DFT results

* hexagonal Ca2Rh3Ir (P63/mmc): DFT (r2SCAN) unscreened Drude plasma energy 4.46 eV, lowest of the three principal unscreened plasma energies 3.87 eV, first (lowest) plasmon energy 10.02 eV, negative of the ratio of the real to the imaginary part of the permittivity at 633 nm 0.24, α_s (opaque sample) 36 %, fraction of daylight transmitted by a 10-nm-thick film 23 %
* hexagonal InS (P63/mmc): rev-vdW-DF2 average volume per atom 26.8 Å³/atom; vs lab value: InS (Pnnm): volume = 23.29 Å³/atom (diffraction)